Simulation summary

* Mo (Im3̄m): DFT-PBE density of states within about 0.4 eV of the Fermi level 0.653 states/eV per atom
* K3Li (Fm-3m): DFT (LDA) density of states within about 0.4 eV of the Fermi level 0.658 states/eV per atom, energy of mixing from K and Li in the Im-3m structure 94.59 meV/atom
* Mo₂WN₃ (P3̄m1), (0001) biaxial strain, ε = -0.8%: DFT-PBEsol density of states within about 0.4 eV of the Fermi level 0.458 states/eV per atom, energy relative to the unstrained cell 3.063 meV/atom, mean in-plane stress, positive in tension -5.739 GPa
* ordered Hf₀.₅Zr₀.₅C (P4/mmm), m/n superlattice, m = 1, n = 1: DFT-PBEsol density of states within about 0.4 eV of the Fermi level 0.156 states/eV per atom, Drude plasma energy (mean over directions) 3.250 eV, Drude plasma energy (in the basal plane) 3.251 eV, Drude plasma energy (along c) 3.248 eV, resistivity times mean free path, ρλ (mean over directions) 29.83 10⁻¹⁶ Ω m², resistivity times mean free path, ρλ (in the basal plane) 30.21 10⁻¹⁶ Ω m²
* rocksalt TiC: DFT-r2SCAN density of states within about 0.4 eV of the Fermi level 0.139 states/eV per atom, Drude plasma energy (mean over directions) 3.822 eV, resistivity times mean free path, ρλ (mean over directions) 23.38 10⁻¹⁶ Ω m²
* Nb3CP2 (R32), As substituting for P, 1 in 8: DFT-r2SCAN (remark: doubtful) density of states within about 0.4 eV of the Fermi level 0.584 states/eV per atom
* Li (Im-3m), started as I-43d: DFT-PBE density of states within about 0.4 eV of the Fermi level 0.475 states/eV per atom, energy relative to the bcc structure 0.54 meV/atom
* NbTi₃C₄ (Pm3̄m): DFT-PBE density of states within about 0.4 eV of the Fermi level 0.245 states/eV per atom
* BePd (Pm-3m), on the lattice of MnPd: DFT-r2SCAN density of states within about 0.4 eV of the Fermi level 0.408 states/eV per atom
* ordered Al₀.₇₅In₀.₂₅ (Pm3̄m): DFT-PBE density of states within about 0.4 eV of the Fermi level 0.450 states/eV per atom
* ordered Nb₀.₅Ta₀.₅VO₄ (Pm), ε_biax = +1.5% in the (001) plane, all other strains zero: DFT-PBE density of states within about 0.4 eV of the Fermi level 0.389 states/eV per atom, spin polarisation near the Fermi level 77.53 %, largest spin moment on one atom 1.823 μB, energy relative to the unstrained cell 5.913 meV/atom, mean in-plane stress, positive in tension 5.757 GPa
* ordered Mg₀.₂₅Zn₀.₇₅ (P6₃/mmc): DFT-PBE density of states within about 0.4 eV of the Fermi level 0.244 states/eV per atom
* rocksalt HfN: DFT-PBEsol density of states within about 0.4 eV of the Fermi level 0.301 states/eV per atom, shear modulus (Hill average) 169.9 GPa, Young's modulus (Hill average) 427.4 GPa, elastic constant C11 648.1 GPa, elastic constant C12 116.4 GPa, elastic constant C44 125.0 GPa [experiment: shear modulus = 202 GPa (cubic), Young's modulus = 411 GPa (rock salt), C11 = 679 GPa (rock salt), C12 = 119 GPa (295 K, neutron scattering), C44 = 150 GPa (rock salt)]
* NbRu2Al (Fm-3m), neutral Ru vacancy, 32-atom cell: SCAN density of states within about 0.4 eV of the Fermi level 0.287 states/eV per atom
* ordered Sr₀.₂₅Ca₀.₇₅Mg₂ (P3m1): DFT-PBE (remark: doubtful) density of states within about 0.4 eV of the Fermi level 0.745 states/eV per atom
* MgLi₇ (P6̄m2): DFT-PBEsol density of states within about 0.4 eV of the Fermi level 0.457 states/eV per atom, highest zone-centre vibration of the computed cell 321.3 cm⁻¹, energy of mixing from Mg and Li in the P63/mmc structure -15.51 meV/atom